crystal  space group  system  measured  method  volume per atom [Å^3/atom]
C$_{4}$H$_{10}$INO  P2$_{1}$/c  -  volume = 10.38 Å³/atom (294 K, diffraction)  r2SCAN+rVV10  10
MoTiSiGe3  C2  -  -  PBEsol  15
ordered Mg$_{0.25}$Zn$_{0.75}$S$_{0.75}$Se$_{0.25}$  R3m  -  -  LDA  20
MoRu5  Cmmm  -  -  r²SCAN  14
Ba2 Ga1 Te5 Ti1  Cmc2$_{1}$  -  -  r2SCAN+rVV10  34
Sr3In3Ge2NbO14  P321  -  -  HSE06  15
Co2 Cr1 Ir1  P4/mmm  -  -  r²SCAN  12
SnSiGe2  Pmm2  at 3 GPa  -  MS0  24
Cu3 Ni1 Zr4  P4/mmm  -  -  HSE06  17
Br1 O3 Tl1  R3m  -  -  BEEF-vdW  21
Ag1 Ga1 Hg2 Te4  I-42m  -  -  HSE06  33
Li1 Rh1 Sb1 Sc1  F-43m  -  -  PBEsol  16
ordered Cd$_{0.25}$Zn$_{0.75}$S  Amm2  -  -  Stillinger-Weber (force field)  21
Cr1 O4 Sc1  I4$_{1}$/amd  AFM, alternating (001) planes  -  PBEsol  11
Ag1 Al1 S1 Te1  Cc  -  -  HSE06  26
Al4 Mg1 Sr1  P6/mmm  -  -  r2SCAN+SOC  22